{"formula": "Na3P (Na3As type, P63/mmc, 8 atoms per cell)", "source": "lab-measured", "cell volume V [Å³]": 190.1}
{"formula": "CeC2 (α, tetragonal CaC2 type, I4/mmm, Z = 2)", "source": "lab-measured", "cell volume V [Å³]": 97.48}
{"formula": "CaCuAsHO5 (P212121, 36 atoms per cell, 293 K, diffraction)", "source": "lab-measured", "cell volume V [Å³]": 395.5}
{"formula": "Ba6Y2Ti4O17 (P63/mmc, Z = 2, diffraction)", "source": "lab-measured", "cell volume V [Å³]": 899.3}
{"formula": "UMoC2 (Pnma, Z = 4, diffraction)", "source": "lab-measured", "cell volume V [Å³]": 200.7}
{"formula": "ErTl (Pm-3m, 2 atoms per cell, diffraction)", "source": "lab-measured", "cell volume V [Å³]": 51.27}
{"formula": "Ti5Ga3 (P63/mcm, Z = 2, diffraction)", "source": "lab-measured", "cell volume V [Å³]": 264.8}
{"formula": "LaOBr (P4/nmm, Z = 2)", "source": "lab-measured", "cell volume V [Å³]": 127.9}